Simulation summary

crystal; space group; case; method; remark; result; experimental value
NiGeO3 (0001) surface; R-3; slab thickness = 9.1 Å; N12; -; surface EA 4.51 eV; -
Ni4CoZr; F-43m; -; r2SCAN; -; "site-resolved magnetic moment (Zr) -0.15 Bohr magnetons; site-resolved magnetic moment (Co) 1.85 Bohr magnetons; site-resolved magnetic moment (Ni) 0.31 Bohr magnetons"; -
PtLaPO; P4/nmm; -; r2SCAN; -; "La 5d electron count per atom (filled states) 1.4; centroid of the occupied La 5d PDOS (E_F = 0) -4.27 eV; La 4f electron count per atom (filled states) 0.2; centroid of the occupied La 4f PDOS (E_F = 0) -3.46 eV; Pt 5d electron count per atom (filled states) 8.7; centroid of the occupied Pt 5d PDOS (E_F = 0) -4.39 eV"; -
TiNiAg; I4mm; -; r2SCAN; -; "G 59.6 GPa; E 158 GPa; Poisson's ratio σ 0.33; crystal density 8.19 g/cm³; bulk modulus B 150 GPa; universal anisotropy 1.4"; -
FeInO3; R-3; -; r2SCAN+U; -; "band gap pressure coefficient -0.3 meV/GPa; calculated derivative of the band gap with respect to ln V 0.06 eV; relative change in magnetic moment per unit volumetric strain, (dM/M)/(dV/V) 0.02; bulk modulus B 193 GPa"; -
HfNiCu; Cmcm; -; r2SCAN; -; "average net Bader charge per Hf atom 1.58 e; average net Bader charge per Ni atom -1.15 e; average net Bader charge per Cu atom -0.43 e"; -
ZnO; P6_3mc; -; r2SCAN; -; "largest thickness-shear coupling k² 11.1 %; largest effective e_31 of a substrate-clamped film 1.10 C/m2; maximum piezoelectric energy-harvesting figure of merit (FOM) 13.6 GPa"; -
BaCdBiF; P4/nmm; (100) surface, 6.9 Å film; rev-vdW-DF2; doubtful: the gap is so narrow that the bands may be crossed or inverted; calculated minimum direct band gap 0.090 eV; -
NpBiO4; P4/mmm; -; r2SCAN shifted to the HSE06 gap; -; "calculated absorption onset relative to the band gap 0.28 eV; E_onset (direct absorption, α = 10/μm) 1.50 eV; α at 589 nm (direct transitions only) 42 per μm; ideal solar cell efficiency η (thickness L = 0.5 μm, direct absorption) 22.3 %"; -
post-perovskite IrCaO3; -; -; r2SCAN; -; "frequency-pressure slope of the highest phonon mode 6.3 cm-1/GPa; mode Grüneisen parameter γ(ω_max) 1.73; minimum mode Grüneisen parameter γ_min (ω ≥ 50 cm-1) 0.69; bulk modulus B 177 GPa"; bulk modulus 181 GPa (single crystal, single-crystal compression to 8 GPa)
h-BN; P6_3/mmc; -; r2SCAN + SOC; -; "spin splitting ΔE_VB 0.00 meV; VB spin-splitting coefficient α 0.00 eV Å; SOC-induced conduction-band spin splitting 0.00 meV; spin-splitting coefficient α_CB 0.00 eV Å"; -
Bi2Sc4AsTe; P2/m; -; r2SCAN+rVV10; -; "ε_2^inter(3 eV) 14; ε_2^inter(5 eV) 8.4"; -